InB$_{2}$N$_{3}$ [P3m1] by DFT (LDA) → lowest ω$_{opt}$(Γ) (< 0 if imaginary) 146.3 cm^-1
W2O4NCl [Pm] by DFT-HSE06 → theoretical bandgap 1.41 eV
wurtzite cadmium(II) sulfide [P6$_{3}$mc], at 4 GPa by DFT-PBEsol → a-axis length 4.050 angstrom, unit cell dimension c 6.601 angstrom, mass density 5.117 g cm⁻³, mean nearest-neighbour distance 2.478 angstrom, distance from cadmium to the closest atom in its first coordination shell 2.478 angstrom, longest center-to-vertex distance in the Cd coordination polyhedron 2.481 angstrom; vs experiment: CdS (P63mc) at ambient pressure: a = 4.136, c = 6.714 Å, density = 4.8 g/cm³ (Ag-activated scintillator)
Rb3As [P63/mmc] by PET-OMAD-S (machine-learned potential) → V/N 41.8 Å³/atom
PdCl2 [Imma] by DFT-HSE06 → theoretical bandgap 2.28 eV
Al$_{22}$Ga$_{8}$In$_{6}$N$_{36}$ doped with magnesium by VASP (PBE+U) → E$_{t}$ − E$_{v}$ 0.3839 eV, log₁₀ of the hole capture rate constant -5.48 cm³/s, E$_{em}$ 2.52 eV, radiative electron trapping coefficient 0.348 10⁻¹³ cm³/s
TaMoS2Se2 [P3m1], -2.25% biaxial strain in the (0001) plane by PBE+D3(BJ) → electronic DOS in a window of about ±0.2 eV centered on the Fermi energy 0.441 states/eV per atom, E(ε) − E(0) 15.53 meV/atom, average in-plane normal stress (+ tensile, − compressive) -5.768 GPa
cubic perovskite barium metasilicate by DFT-r2SCAN → m$_{e}$* 0.27 m_e
CsSbCO$_{3}$F$_{2}$ [P2$_{1}$] by DFT-r2SCAN → net spin moment 0.00 Bohr magnetons per atom
wulfenite (PbMoO4) [I41/a] by DFT-r2SCAN → mass density 6.79 g cm⁻³, formation energy with respect to competing phases -87 meV/atom, crystal binding energy relative to isolated atoms 5.28 eV/atom; vs experiment: density = 6.95 g/cm³ (tetragonal 4/m, single crystal)
rock-salt CdTe [Fm-3m] by DFT-PBE → electronic DOS in a window of about ±0.2 eV centered on the Fermi energy 0.436 states/eV per atom, average v$_{F}$ 5.435 10⁵ m/s, isotropic shear modulus μ (Hill approximation) 19.53 GPa, VRH Young's modulus 51.46 GPa, energy relative to wurtzite 176.8 meV/atom, Voigt-Reuss-Hill Poisson ratio ν$_{VRH}$ 0.318; vs experiment: CdTe (F-43m): shear modulus = 14.2 GPa, Young's modulus = 38.4 GPa, Poisson's ratio = 0.4
ZrBa$_{2}$SeS$_{3}$ [Immm] by r2SCAN+rVV10 → ΔH$_{f}$ -2.15 eV/atom
PbSnF8 [C2/c] by DFT-HSE06 → theoretical minimum vertical gap between the valence and conduction bands 3.64 eV
Rb2Pt3O4 [R-3m] by DFT-HSE06 → theoretical minimum vertical gap between the valence and conduction bands 3.05 eV, mass density 7.66 g cm⁻³
CoCeSi$_{2}$ [Cmcm] by DFT-r2SCAN → modulus of rigidity (G) 72.5 GPa, E 184 GPa
NaDyTi2O6 [R3] by DFT-r2SCAN → total (electronic + ionic) dielectric constant 40.7